First-principles data

DFT-PBEsol predicts that triclinic Ba2Ga2TaNbO10 in P-1 (+2.4% isotropic strain within the (001) plane) has a volume per atom of 15 Å³ per atom.
DFT-PBEsol predicts that tetragonal Ti2Rh4Ni2B in I4/mmm has a volume per atom of 12 Å³ per atom.
rVV10 gives monoclinic C6H2F4O2 in P2_1/c (+1% isotropic strain within the (010) plane) a volume per atom of 10 Å³ per atom.
HISS gives tetragonal Pb2SiO4 (lead orthosilicate) in I4/mmm a volume per atom of 13 Å³ per atom. As measured, Pb2SiO4 (C2) has a volume of 16.01 Å³/atom (diffraction).
DFT-PBEsol predicts that hexagonal Sc3Ru3Ge2Si in P-62m has a volume per atom of 15 Å³ per atom.
hybrid DFT (HSE06) predicts that AlSe in R3m has a volume per atom of 28 Å³ per atom.
r²SCAN+rVV10 gives cubic Y8CoPd7Sb8 in F-43m a volume per atom of 23 Å³ per atom.
r²SCAN+D3(BJ)-ATM predicts that triclinic C8H14O6Te2 in P-1 has a volume per atom of 9 Å³ per atom.
DFT (r2SCAN) gives tetragonal Zr6MnZn5 in P4/mmm a volume per atom of 18 Å³ per atom.
DFT-PBEsol predicts that monoclinic ordered Sn0.25Si0.125Ge0.625 in Cm (+1% isotropic strain within the (001) plane) has a volume per atom of 25 Å³ per atom.
DFT (r2SCAN) predicts that rhombohedral Hf4BN2 in R-3m has a volume per atom of 14 Å³ per atom.
Stillinger-Weber (force field) predicts that rhombohedral CdZn5Se3S3 in R3 (superlattice with 1/1 periodicity) has a volume per atom of 22 Å³ per atom.
DFT (r2SCAN) predicts that orthorhombic MgCd2SSe2 in Cmc2_1 has a volume per atom of 27 Å³ per atom.
DFT-PBEsol predicts that orthorhombic RhPt3 in Pmmm has a volume per atom of 15 Å³ per atom.
r²SCAN+rVV10 gives B-Ta2O5 in C2/c a volume per atom of 12 Å³ per atom. As measured, Ta2O5 (Pmmm) has a volume of 12.73 Å³/atom (diffraction).
DFT (r2SCAN) predicts that cubic Mn4C in Pm-3m has a volume per atom of 13 Å³ per atom.